First-principles data

crystal, symmetry, case, theory, remark, V/N [Å^3/atom], measured
CuBC4N4, P-43m, -, DFT (r2SCAN), -, 15.6, -
Rb2Ba3Ta2W2O15, P-3m1, -, DFT (r2SCAN), -, 13.9, -
CaMgInZn2, F222, -, hybrid DFT (HSE06), -, 22.7, -
ZnSe, P42/mnm, -, DFT (r2SCAN), -, 23.9, ZnSe (F-43m): volume = 22.76 Å³/atom (diffraction)
TiCu2Al, Fm-3m, -, DFT (LDA), -, 12.8, volume = 13.66 Å³/atom (diffraction)
Ba2ScTiS6, R-3m, -, DFT (r2SCAN), -, 24.0, -
Nb3VSe10, P1, -, DFT-PBEsol, -, 22.0, -
Ag2OF2, C2/m, -, DFT (r2SCAN), -, 15.5, -
FexAl1−xBO3 (x = 0.25), R-3c, disordered solid solution, r²SCAN+U, -, 8.2, -
A15 V3Au, Pm-3n, +0.5% uniaxial strain along [001], CHGNet 0.3.0 (machine-learned potential), -, 14.5, unstrained V3Au (Pm-3m): volume = 15.57 Å³/atom (diffraction)
KCrV2O7, P2/c, -, r²SCAN+U, -, 12.0, -
Ba3SrY8Cu4O20, Pm, -, DFT (r2SCAN), -, 13.6, -
Ca4Au5Zn2, P2/m, -, DFT (r2SCAN), -, 22.8, -
Zn4S2SeTe, P4mm, -, SCAN+rVV10, doubtful: the cell isn't fully relaxed, 19.5, -
SrBiSe3, C2/m, -, DFT (LDA), -, 31.4, -
NaAg2AlF6, Fm-3m, at 3 GPa, PET-OMat-S (machine-learned potential), -, 12.5, -
Ba3Sr2In2Se6, R-3m, -, DFT (r2SCAN), -, 32.9, -
Mn7W2N9, C2, -, DFT (r2SCAN), -, 12.3, -
CaC2-type LuC2, I4/mmm, -, r²SCAN+D4, -, 12.6, -
NbIrZn, Cmcm, -, DFT (r2SCAN), -, 15.7, -
kesterite Cu2ZnSnSe4, I-4, -, PET-OMAD-S (machine-learned potential), -, 22.6, Cu2ZnSnSe4 (I-42m): volume = 22.93 Å³/atom (diffraction)
GaIn3N2Sb2, Pm, -1.2% uniaxial strain along [001], DFT (r2SCAN), -, 21.1, -
InGa4P4Sb, Cm, -, PET-OMAD-S (machine-learned potential), -, 22.6, -
Hg3Zn3S4Te2, P3m1, -, DFT-PBEsol, -, 24.9, -